First-principles data

| compound | symmetry | system | functional | result | experiment |
|---|---|---|---|---|---|
| HfAgNiCu | Pmmm | - | PET-OMat-S (machine-learned potential) | arithmetic mean of the Voigt and Reuss shear moduli 29.83 GPa; Young's modulus (Voigt–Reuss–Hill average) 83.04 GPa; Poisson's ratio νH in the Hill approximation 0.392; longitudinal wave speed cL in a polycrystal 3.901 km s⁻¹; polycrystalline transverse sound velocity 1.643 km s⁻¹; Debye temperature derived from elastic moduli 222.6 K | - |
| Ti3Ni4Zn | R-3m | - | r2SCAN meta-GGA | bulk modulus B0 171 GPa | - |
| Pna21 CdP2(100) on P212121 GeF2(100) | - | - | r2SCAN+rVV10 with HSE06 band edges | valence band offset Ev(CdP2) − Ev(GeF2) 1.65 eV; conduction band offset Ec(CdP2) − Ec(GeF2) -1.38 eV | - |
| SrO2 | C2/c | electron carriers | HSE06 with spin–orbit coupling | thermoelectric power at 900 K and a carrier density of 1e+18 cm⁻³ -791 uV/K; thermoelectric power at 900 K and a carrier density of 1e+19 cm⁻³ -593 uV/K; thermoelectric power at 900 K and a carrier density of 1e+20 cm⁻³ -397 uV/K; thermoelectric power at 900 K and a carrier density of 1e+21 cm⁻³ -215 uV/K | - |
| AgMn2AlTe4 | I-4 | - | HSE06 hybrid DFT | calculated lowest direct bandgap 2.39 eV; calculated energy gap including spin-orbit interaction 2.22 eV | - |
| YPdAuSi2 | I-4m2 | - | r2SCAN meta-GGA | yttrium electric field gradient (Vzz) 0.51 ×10²¹ V/m²; EFG asymmetry (Y) 0.00; EFG asymmetry (Pd) 0.00 | - |
| Fe3C | R-3c | - | r2SCAN meta-GGA | volume per atom 10 Å^3/atom | Fe3C (Pnma): volume = 9.68 Å³/atom (180 K, diffraction) |
| C12H9MnO3S | P21/m | - | r2SCAN+rVV10 | heat of formation -0.2 eV atom⁻¹ | - |